Simulation summary

## RbYS2 (space group R-3m)
GW (G₀W₀@PBEsol) results
computed bandgap: 3.66 eV
measured: RbYS2 (R-3m): band gap = 4.04 eV (doped, band edge in photoluminescence excitation)

## NiAs-type PtSn (space group P6_3/mmc)
LDA results
lowest q = 0 optical phonon frequency ν_opt (minus sign if imaginary): 78.87 cm^-1

## CaNi2GeP (space group I4mm)
r2SCAN results
formation energy per atom: -0.75 eV/atom

## BiSb5Se3Te6 (space group Cm), sheet, 2 layers
PBE+D3(BJ) results
energy of cleavage: 0.43 J/m^2

## CuGaAl (space group F-43m)
isotropic Eliashberg theory in PBEsol results
superconducting critical temperature T_c from the isotropic Eliashberg equations: 0.0 K

## Ga2NP (space group Pmn2_1), (100) surface, 3.5 Å film
PW91 results
surface electron affinity (EA): 2.75 eV

## CuZn2GaTe4 (space group Pmn2_1)
r2SCAN+rVV10 results
magnetic moment per atom: 0.00 μ_B/atom

## Cs3Li2F5 (space group I213)
r2SCAN results
magnetic moment per atom: 0.00 μ_B/atom